Computed values

Within r²SCAN, Ti3PdIn2 (P4/mmm) is found to have a mean Bader charge (Ti) of 1.05 e, a mean Bader charge (Pd) of -1.40 e and a mean Bader charge (In) of -0.88 e.
Sr3GaN3 (P6_3/m) was studied in r²SCAN, where its rms displacement along one axis at 0 K (Sr) equals 0.040 Å, its rms displacement along one axis at 0 K (Ga) equals 0.039 Å and its rms displacement along one axis at 0 K (N) equals 0.061 Å.
Within r²SCAN, Sc4C2ON (I-4m2) is found to have a calculated band gap of 0.00 eV.
CuNi4InSe8 (F-43m) was studied in r²SCAN, where its states at the Fermi level equals 0.36 per eV per atom.
Within r²SCAN, BaCuP2O7 (P-1) is found to have an electrons per atom (filled shells, O 2p) of 5.1 and a band centre from the valence band top (filled shells, O 2p) of -3.35 eV.
Within spin-polarised G0W0@r2SCAN (with r2SCAN+U's spin-orbit coupling added), calcium manganate (CaMnO3) (Pnma) (start: r²SCAN) is found to have a band gap by G0W0 from r2SCAN with spin-orbit coupling of 2.25 eV, a splitting of the conduction edge between the spins by G0W0 from r2SCAN with spin-orbit coupling of 0.00 eV and a margin from the conduction edge up to the lowest empty d level by G0W0 from r2SCAN with spin-orbit coupling of 0.00 eV.
Co2CuAl (P4/mmm) (lattice fixed to that of Ru2CuAl) was studied in LDA, where its magnetic moment equals 0.33 μB per atom.
Within r²SCAN, NbCrC (P4/nmm) is found to have a shear modulus of 154 GPa and a Young's modulus of 359 GPa.
antiperovskite Fe3NiN was studied in r2SCAN+rVV10, where its magnetic moment equals 1.77 μB per atom. Measurements on it find a saturation moment per atom of 1.43 μB (powder).
Sr2MgPt3Zn4 (P-4m2) was studied in r²SCAN, where its mean Bader basin volume (Sr) equals 18.3 Å³, its mean Bader basin volume (Mg) equals 7.2 Å³, its mean Bader basin volume (Pt) equals 29.0 Å³ and its mean Bader basin volume (Zn) equals 17.4 Å³.
Ca3Co2Si4O14 (C2/c) was studied in r2SCAN+U, where its energy above hull equals 41 meV/atom and its density equals 3.55 g/cm³.
Within r²SCAN, IrCu5Al6 (Immm) (remark: metallic, and in good metals electrons carry most of the heat) is found to have a bulk over shear modulus of 2.49, a longitudinal sound speed of 5.74 km/s, a transverse sound speed of 2.93 km/s, a mean sound speed of 3.29 km/s, a Debye temperature of 416 K and a minimum lattice thermal conductivity of 1.2 W/(m K).
Ga2SeS (P3m1) was studied in HSE, where its calculated band gap equals 1.54 eV.
Within r²SCAN, InGeP (P6_3mc) is found to have a density of states within about 0.2 eV of the Fermi level of 0.371 states/eV per atom.
Within r²SCAN, Ag6Zn3Al (P21/m) is found to have a states at the Fermi level of 0.25 per eV per atom.
Si15BC16 (Cm) was studied in r2SCANh, where its magnetic moment equals 0.00 μB per atom.
Within r²SCAN, Cu4PtO5 (P2/m) (calculated at 600 K) is found to have a lattice thermal conductivity (a) of 14 W/(m K), a lattice thermal conductivity (b) of 12 W/(m K) and a lattice thermal conductivity (c) of 14 W/(m K).
Within r2SCAN+rVV10, YI2 (R3m) is found to have an electron effective mass of 2.90 electron masses.
Within r²SCAN, Al2PSb (P3m1) (+3% biaxial strain parallel to (0001), zero out-of-plane strain) is found to have an energy relative to the unstrained cell of 21.80 meV/atom and a mean in-plane stress, positive in tension of 4.413 GPa.
A missing N atom in Zn2VN3 (Cmc2_1) (8b position, fractional coordinates 0.15, 0.18, 0.39) was studied in r2SCAN with HSE06 band edges, where its zero phonon line (electron capture at charge +2) equals 1.55 eV, its relaxation energy (electron capture at charge +2) equals 0.72 eV, its mean phonon energy (electron capture at charge +2) equals 30 meV, its lower bound on the Huang Rhys factor (electron capture at charge +2) equals 24.0, its classical barrier to nonradiative capture (electron capture at charge +2) equals 0.24 eV and its emission peak if radiative (electron capture at charge +2) equals 0.83 eV.
La5YBi6 (C2/m) was studied in HSE, where its calculated band gap with spin-orbit coupling equals 0.00 eV.
Within r²SCAN, YScCu4 (F-43m) is found to have a permittivity at 633 nm (ε1) of -2.5 and a permittivity at 633 nm (ε2) of 13.
amorphous Si22B15.9O51N11.2 was studied in r2SCAN+rVV10 (remark: a learned potential made the glass), where its harmonic heat capacity (100 K) equals 0.266 J/(g K), its harmonic heat capacity (150 K) equals 0.419 J/(g K), its harmonic heat capacity (200 K) equals 0.555 J/(g K), its harmonic heat capacity (250 K) equals 0.674 J/(g K), its harmonic heat capacity (300 K) equals 0.777 J/(g K) and its harmonic heat capacity (400 K) equals 0.939 J/(g K).
ScIrPtAl (F-43m) was studied in r²SCAN, where its electrons per atom (filled shells, Sc 3d) equals 1.9, its band centre from the Fermi level (filled shells, Sc 3d) equals -3.50 eV, its electrons per atom (filled shells, Ir 5d) equals 8.1, its band centre from the Fermi level (filled shells, Ir 5d) equals -3.17 eV, its electrons per atom (filled shells, Pt 5d) equals 9.0 and its band centre from the Fermi level (filled shells, Pt 5d) equals -4.25 eV.